The first ionization energy of bismuth is 7.29 eV. Tables give the first ionization energy of nitrogen as 14.53 eV. What is the first ionization energy of radon? It is 10.75 eV. Rhenium's first ionization energy is 7.83 eV.